crystal, symmetry, method, remark, Mn spin magnetic moment ms [μ_B], experimental value
BaMn2P2, I4/mmm, HSEsol, -, 4.01, "ordered moment = 4.2 μB (ThCr2Si2-type tetragonal, powder, for Mn, neutron diffraction)"
hexagonal Mn5Si3, P6_3/mcm, PBEsol, -, 1.80, "ordered moment = 2.3 μB (for Mn, the largest of the sites' moments)"
α-manganese sulfide, Fm-3m, r²SCAN+D3, D3 may have made this false, 4.27, "ordered moment = 4.54 μB (powder, for Mn, 4.2 K, neutron diffraction)"
monoclinic perovskite bismuth manganite, C2/c, r2SCAN, -, 3.81, "BiMnO3 (monoclinic perovskite, C2): ordered moment = 3.2 μB (for Mn, 20 K, neutron powder diffraction)"
SrMn2As2, P-3m1, vdW-DF2, -, 3.70, "ordered moment = 3.6 μB (trigonal CaAl2Si2-type, for Mn, neutron diffraction)"